Simulation summary

compound & space group & case & functional & result & experiment \\
\hline
cubic CeBaNaAsO6 & F-43m, cubic & under biaxial strain of -4.5% in the (001) plane, other dimensions fixed & DFT-PBEsol & lowest q = 0 optical phonon frequency ν_opt (minus sign if imaginary) -150.8 1/cm; average ε_∞ 4.829; n_∞ (orientational average) 2.197; Δn (n_e − n_o) -0.013 & - \\
InAlSb2 & P-4m2 & +2.4% uniaxial strain along [001] & DFT-PBEsol & lowest q = 0 optical phonon frequency ν_opt (minus sign if imaginary) 48.30 1/cm & - \\
tetragonal NiAgSrAs2 & I-4m2, tetragonal & -1% (001) biaxial strain & DFT-PBEsol & lowest q = 0 optical phonon frequency ν_opt (minus sign if imaginary) 43.42 1/cm & - \\
trigonal Mg2LaGe2 & P-3m1, trigonal & - & DFT-PBEsol & lowest q = 0 optical phonon frequency ν_opt (minus sign if imaginary) 106.5 1/cm; ρ_ph(300 K) in the ab plane 21.18 μΩ·cm; c-axis ρ_e-ph at 300 K 21.22 μΩ·cm; e-ph coupling constant 0.336; electron mean free path λ (300 K) 7.988 nm & - \\
hexagonal W2CSi & P-6m2, hexagonal & - & PET-MAD-S 1.6 (machine-learned potential) & lowest q = 0 optical phonon frequency ν_opt (minus sign if imaginary) 139.7 1/cm & - \\
tetragonal RuO2 & P4_2/mnm, tetragonal & - & DFT-PBEsol & lowest q = 0 optical phonon frequency ν_opt (minus sign if imaginary) 180.0 1/cm; ρ_ph(300 K) in the ab plane 39.16 μΩ·cm; c-axis ρ_e-ph at 300 K 40.52 μΩ·cm; e-ph coupling constant 0.928; electron mean free path λ (300 K) 4.366 nm & resistivity 35 μΩ cm, resistivity 36 μΩ cm (along c, 295 K, AC four-probe) \\
ScB2C2 & P4/mbm & - & DFT (LDA) & lowest q = 0 optical phonon frequency ν_opt (minus sign if imaginary) 188.2 1/cm & - \\
tetragonal AlCo2Ta & P4/mmm, tetragonal & - & DFT-r2SCAN & lowest q = 0 optical phonon frequency ν_opt (minus sign if imaginary) 145.7 1/cm; ρ_ph(300 K) in the ab plane 18.52 μΩ·cm; c-axis ρ_e-ph at 300 K 14.92 μΩ·cm; e-ph coupling constant 1.050; electron mean free path λ (300 K) 9.611 nm & - \\
rhombohedral Al4RhPt3 & R3, rhombohedral & - & PET-OMat-S (machine-learned potential) & lowest q = 0 optical phonon frequency ν_opt (minus sign if imaginary) 91.91 1/cm & - \\
GaScN2 & R3m & on the lattice of GaAlN2 & CHGNet 0.3.0 (machine-learned potential) & lowest q = 0 optical phonon frequency ν_opt (minus sign if imaginary) -32.24 1/cm & - \\
2H-SiC & P6_3mc, hexagonal & pressurized to 6 GPa & GFN1-xTB (tight binding) & lowest q = 0 optical phonon frequency ν_opt (minus sign if imaginary) 230.9 1/cm & - \\
tetragonal Ti2MoN3 & I4/mmm, tetragonal & - & DFT-PBEsol & lowest q = 0 optical phonon frequency ν_opt (minus sign if imaginary) 99.83 1/cm & - \\